Formula	Symmetry	Case	Theory	Remark	Result	lab value
monoclinic Sr5Cu2Zn5	C2/m	-	DFT (r2SCAN)	-	average volume of strontium atoms by Bader partitioning 22.2 Å³; average volume of copper atoms by Bader partitioning 25.0 Å³; average volume of zinc atoms by Bader partitioning 33.5 Å³	-
SrCa2Pt2	P4/mbm	-	DFT (r2SCAN)	-	EFG V_zz (Sr) 7.40 ×10²¹ V/m²; quadrupole asymmetry parameter for strontium 0.00; Sr quadrupolar coupling constant C_Q (absolute value) 54.6 MHz; frequency of the uppermost Sr NQR line 9.10 MHz; EFG V_zz (Ca) 3.30 ×10²¹ V/m²; quadrupole asymmetry parameter for calcium 0.00	-
monoclinic Ca8Pd2Sb	C2/m	-	DFT (r2SCAN)	-	Sb quadrupolar coupling constant C_Q (absolute value) 188 MHz; frequency of the uppermost Sb NQR line 53.7 MHz	-
triclinic Hg6Zn3TeS5Se3	P1	near configuration	r²SCAN+rVV10	doubtful: the reference from which the result counts may be unsound	energy of the pair relative to the two isolated defects -0.131 eV	-
melt-quenched amorphous Ti0.59Ta0.41O2.21	-	-	r²SCAN with HSE06's shift	a learned potential made the glass	calculated E_Tauc 4.174 eV; real part of the refractive index at 633 nm 2.262	-
orthorhombic Ba4MgAu3	Pmm2	-	DFT (r2SCAN)	-	second-order elastic constant C11 38.5 GPa; second-order elastic constant C12 21.9 GPa; second-order elastic constant C13 19.6 GPa; second-order elastic constant C22 40.3 GPa; second-order elastic constant C23 19.4 GPa; second-order elastic constant C33 29.3 GPa	-
(112) triclinic BaLa3Y2ScHfO12 surface	P1	-	DFT (r2SCAN)	-	surface energy γ 1.17 J m⁻²	-
orthorhombic Mg4In3Bi4	Immm	-	r²SCAN+rVV10	-	density of states at the Fermi level 0.32 per eV per atom	-
MoP	P-6m2	+3% shear strain between [0001] and [11-20]	WC	-	calculated bandgap 0.00 eV	unstrained MoP (P-6m2): band gap = 0 eV (a metal, no gap)
orthorhombic Sn2SSe2Te	Imm2	-	N12	-	DOS within ~0.4 eV of E_F 0.211 states/eV per atom	-
NaPbBrF2	P4mm	-	DFT (r2SCAN)	-	average volume of sodium atoms by Bader partitioning 9.2 Å³; average volume of lead atoms by Bader partitioning 22.6 Å³; average volume of bromine atoms by Bader partitioning 41.0 Å³; average volume of fluorine atoms by Bader partitioning 16.1 Å³	-
Au(111) on NbSi2(11−21) (C40 structure)	-	-	r²SCAN+rVV10	-	separation work 2.55 J m⁻²; work of adhesion (capped at twice the metal surface energy) 2.45 J m⁻²; Young contact angle θ_Y 0 degrees; interfacial separation 2.11 Å	-
Ba2PuS6	P42/nmc	-	r²SCAN+rVV10	-	minimum S–S interatomic distance 2.07 Å; Pu–S nearest-neighbor distance 2.73 Å; Ba–S nearest-neighbor distance 3.23 Å	-
ScxY1−xVO4 (x = 0.375)	I4_1/amd	configurationally random alloy	DFT (r2SCAN)	-	mixing energy 9.3 meV per atom; interaction parameter Ω 0.238 eV per shared site; density 4.08 g/cc; deviation from Vegard's law, (V − V_Vegard)/V_Vegard 0.1 %	-
monoclinic Hf4Pt3Au	Pm	-	SevenNet-0 (machine-learned potential)	-	lowest optical phonon frequency at Γ (imaginary shown as negative) 29.99 1/cm	-
cadmium(0001) coating on Ti-terminated lead titanate (100)	-	-	r²SCAN+rVV10	this method failed a lab check: a work of adhesion's change between two substrates	separation work 0.68 J m⁻²; work of adhesion (capped at twice the metal surface energy) 0.68 J m⁻²; Young contact angle θ_Y 61 degrees	-
half-Heusler HfIrSb	-	T = 300 K	DFT (r2SCAN)	-	median heat-carrier MFP 54 nm; median speed of heat-carrying phonons 2.2 km s⁻¹; median τ_ph (heat carriers) 24 ps	-
tetragonal La5Cu2Ga3Al15	I4mm	-	DFT (r2SCAN)	-	width of the hyperbolic region 0.00 eV; absorptive part ε_2 of the interband dielectric function averaged from 800 to 2500 nm 51	-
monoclinic Zn2GeSiN4	P2_1	-	r²SCAN's bands fitted to HSE06's (with spin-orbit coupling)	-	HSE06+SOC band gap of the bands used 4.13 eV	-
LaPd2In	P63/mmc	(10-10) surface, ending in 2 In over LaPd2	DFT (r2SCAN)	-	WF 3.99 eV	-
cubic Pd7Ge	Fm-3m	-	DFT (r2SCAN)	-	L* 85; CIE 1976 a* coordinate 0.00; CIELAB yellow-blue coordinate b* 9; CIELAB chroma C* 9	-
monoclinic C7H4AgNO2S2	P2_1/c	-	r²SCAN+rVV10	-	average volume of silver atoms by Bader partitioning 22.3 Å³; average volume of carbon atoms by Bader partitioning 10.2 Å³; average volume of oxygen atoms by Bader partitioning 18.0 Å³; average volume of nitrogen atoms by Bader partitioning 13.1 Å³; average volume of hydrogen atoms by Bader partitioning 6.3 Å³; average volume of sulfur atoms by Bader partitioning 15.7 Å³	-
triclinic CaAgF5	P-1	-	DFT (r2SCAN)	-	net spin moment 0.00 Bohr magnetons per atom	-
tetragonal Y2LiSn	P4/mmm	-	DFT (PBEsol)	-	lowest optical phonon frequency at Γ (imaginary shown as negative) 92.27 1/cm	-